Q: What does DFT-PBEsol give for tetragonal rubidium tetrafluoroaluminate [P4/mmm] (remark: without LO-TO splitting)?
A: The ω_max(Γ) is 664 cm⁻¹.

Q: What does HISS+SOC give for tetragonal CuPd [P4/mmm] (lattice parameters set to AuCu values) (remark: without LO-TO splitting)?
A: The ω_max(Γ) is 180 cm⁻¹.

Task: estimate the DFT-PBEsol result for LaAuS2 [P21/m] (+1.2% uniaxial strain along [100]) (remark: without LO-TO splitting).
Answer: ω_max(Γ) 389 cm⁻¹

Q: What does DFT (r2SCAN) give for NiAs-type rhodium monotelluride (remark: without LO-TO splitting)?
A: The ω_max(Γ) is 193 cm⁻¹.

Q: What does optPBE-vdW give for cubic ZnNaCs2F6 [Fm-3m] (under an applied pressure of 4 GPa) (remark: without LO-TO splitting)?
A: The ω_max(Γ) is 394 cm⁻¹.

Task: estimate the DFT-PBEsol result for trigonal Cu3Ti2Hf [P-3m1] (remark: without LO-TO splitting).
Answer: ω_max(Γ) 225 cm⁻¹

Q: What does r2SCAN+rVV10 give for Hg2CdSe3 [Cc] (remark: without LO-TO splitting)?
A: The ω_max(Γ) is 189 cm⁻¹.

Q: What does DFT (r2SCAN) give for triclinic copper metavanadate [P-1] (ε_[001] = +0.5%, uniaxial) (remark: without LO-TO splitting)?
A: The ω_max(Γ) is 961 cm⁻¹.

Q: What does DFT (r2SCAN) give for tetragonal SnZn2Se4 [I-4] (remark: without LO-TO splitting)?
A: The ω_max(Γ) is 242 cm⁻¹.

In experiments on unstrained MgAl2O4 (cubic spinel, Fd-3m), the highest zone-centre phonon is 782 cm⁻¹ (single crystal, Raman spectroscopy).
Q: What does DFT (r2SCAN) give for CaTi2O4-type magnesium aluminate (uniaxial [100] strain of +2.25%, laterally clamped) (remark: without LO-TO splitting)?
A: The ω_max(Γ) is 798 cm⁻¹.

Task: estimate the SevenNet-l3i5 (machine-learned potential) result for AlNiCu4 [P4/mmm] (remark: without LO-TO splitting).
Answer: ω_max(Γ) 244 cm⁻¹

Q: What does DFT-PBEsol give for Sr3Hg2Mg2P4 [P-3m1] (remark: without LO-TO splitting)?
A: The ω_max(Γ) is 316 cm⁻¹.

Task: estimate the DFT (r2SCAN) result for tetragonal MgBaO2 [P4/nmm] (remark: without LO-TO splitting).
Answer: ω_max(Γ) 550 cm⁻¹

Q: What does hybrid DFT (HSE06) give for rhombohedral GaAlLa2O6 [R-3] (remark: without LO-TO splitting)?
A: The ω_max(Γ) is 751 cm⁻¹.

Q: What does DFT (r2SCAN) give for orthorhombic Ga2Ni2RuCuV2 [C222] (remark: without LO-TO splitting)?
A: The ω_max(Γ) is 295 cm⁻¹.

Task: estimate the hybrid DFT (HSE06) result for orthorhombic GaZn2NO2 [Cmc21] (remark: without LO-TO splitting).
Answer: ω_max(Γ) 729 cm⁻¹

Task: estimate the DFT-PBEsol result for L21 AlRu2Nb (ε_[111] = +0.5%, uniaxial) (remark: without LO-TO splitting).
Answer: ω_max(Γ) 308 cm⁻¹

Task: estimate the PET-OMat-S (machine-learned potential) result for tetragonal MgSrSi [P42/mmc] (remark: without LO-TO splitting).
Answer: ω_max(Γ) 262 cm⁻¹

Q: What does DFT (LDA) give for orthorhombic Hg2Cd3S4Te [Imm2] (remark: without LO-TO splitting)?
A: The ω_max(Γ) is 278 cm⁻¹.

Q: What does EAM (force field) give for rhombohedral Al5W [R32] (remark: doubtful: it relaxed to a cell whose proportions differ from the given one's by over 8%; without LO-TO splitting)?
A: The ω_max(Γ) is 275 cm⁻¹.

Q: What does DFT-PBEsol give for Ta2NbMo5 [C2/m] (remark: without LO-TO splitting)?
A: The ω_max(Γ) is 262 cm⁻¹.

Q: What does PET-OMat-S (machine-learned potential) give for rhombohedral Rh3Te2 [R32] (remark: without LO-TO splitting)?
A: The ω_max(Γ) is 207 cm⁻¹.

Task: estimate the DFT-PBEsol result for rhombohedral FeCr3Mo2 [R-3m] (ε_[11-20] = +3%, uniaxial) (remark: without LO-TO splitting).
Answer: ω_max(Γ) 381 cm⁻¹

Q: What does DFT (r2SCAN) give for rhombohedral Ga6InP7 [R3m] (remark: without LO-TO splitting)?
A: The ω_max(Γ) is 392 cm⁻¹.